Computed values

Sc4SnN3 (P3m1) by DFT (r2SCAN) -> E_f -1.78 eV/atom
FrCl3 (R-3m) by G0W0 from r2SCAN (with r2SCAN's spin-orbit coupling added) -> computed minimum direct band gap (G0W0+SOC) 5.30 eV, computed offset of the smallest direct gap above the band gap in G0W0 with SOC 0.05 eV
TiWCo6 (P-6m2) by DFT (PBEsol) -> C33 538.5 GPa, C44 127.6 GPa, Poisson's ratio (Hill) 0.278, v_L (polycrystal) 6.545 km s⁻¹, v_t (polycrystal) 3.631 km s⁻¹, Debye temperature from elastic constants 540.4 K
SnWO3F2 (P1) by DFT (r2SCAN) -> theoretical density 5.90 g/cm^3, formation energy ΔE_cp relative to the most competing phases 48 meV atom⁻¹, crystal binding energy relative to isolated atoms 5.38 eV/atom
ordered RuGe0.5Si0.5 (P4/mmm) by DFT (PBEsol) -> ρ_0λ along c 17.89 10⁻¹⁶ Ω m², Fermi velocity averaged over the Fermi surface 8.951 10⁵ m/s
LaTiO3Cl (C2/m) by r2SCANh -> computed minimum direct band gap 4.72 eV, theoretical density 4.54 g/cm^3, formation energy ΔE_cp relative to the most competing phases 17 meV atom⁻¹
CsBiTe2 (P6_3/mmc) by r2SCAN+rVV10 -> magnetization M 0.00 Bohr magnetons per atom
Li8CeO6 (R-3) by DFT (r2SCAN) -> minimum splitting between the top two valence bands near the VBM 0.06 eV
Sc3Ni3Al4 (Im-3m) by DFT (r2SCAN) -> theoretical density 4.24 g/cm^3, formation energy ΔE_cp relative to the most competing phases 197 meV atom⁻¹, crystal binding energy relative to isolated atoms 4.50 eV/atom, N(E_F) 0.56 per eV per atom
NaCl (Cmcm) by DFT (r2SCAN) -> magnetization M 0.00 Bohr magnetons per atom
NaLiBe2F6 (P4_32_12) by DFT (r2SCAN) -> E_f -3.33 eV/atom
Mn3Zn (Cmcm) by DFT (r2SCAN) -> volume per atom 14.5 Å³ per atom
FeOCl-type TiOCl by DFT (PBE) -> E_f -2.33 eV/atom; vs experiment: formation enthalpy = -761.5 kJ/mol (FeOCl type, 298 K)
wurtzite AlSb by DFT (PBEsol) (remark: doubtful) -> total (electronic + ionic) dielectric constant 13.0; vs experiment: AlSb (F-43m): static permittivity = 12.04
PtCu2Al (Fm-3m) by DFT (PBEsol) -> minimum optical phonon frequency ω_min at the Γ point (imaginary modes negative) 165.9 1/cm
RbMo3Te3 (P63/m) by r2SCAN+rVV10 -> theoretical density 6.50 g/cm^3, formation energy ΔE_cp relative to the most competing phases -75 meV atom⁻¹, crystal binding energy relative to isolated atoms 4.35 eV/atom
Rb3Ru4P5 (Im-3m) by r2SCAN+rVV10 -> theoretical density 4.85 g/cm^3, formation energy ΔE_cp relative to the most competing phases 99 meV atom⁻¹, crystal binding energy relative to isolated atoms 4.49 eV/atom, N(E_F) 0.32 per eV per atom
Zr3CN2 (P-3m1) by PET-MAD-S 1.6 (machine-learned potential) -> minimum optical phonon frequency ω_min at the Γ point (imaginary modes negative) 129.6 1/cm
Al2BAs3 (P3m1) by PBEsol+D3(BJ) -> volume per atom 19.3 Å³ per atom
LuRhPtSn (F-43m) by DFT (r2SCAN) -> magnetization M 0.00 Bohr magnetons per atom
VO (Pmmn) by r2SCAN+rVV10 -> CBM effective mass 0.98 m₀
Li4ClF3 (Pm-3m) by DFT (PBEsol) -> CBM effective mass 0.69 m₀
Li2CoBr2Cl2 (Imma) by r2SCAN+rVV10 -> theoretical density 3.43 g/cm^3, formation energy ΔE_cp relative to the most competing phases 31 meV atom⁻¹, crystal binding energy relative to isolated atoms 3.43 eV/atom
WNbCSi (P3m1) by DFT (PBEsol) -> minimum optical phonon frequency ω_min at the Γ point (imaginary modes negative) 159.2 1/cm